## RuCu2Ag (F-43m)
DFT-LDA results
calculated band-gap energy: 0.00 eV

## Cs1 Ge1 Se4 Sm1 (P2₁2₁2₁), geometry from r2SCAN plus rVV10 nonlocal correlation
G0W0 from r2SCAN results
remark: 4f levels left out
calculated band-gap energy: 3.18 eV
experiment: band gap = 2.2 eV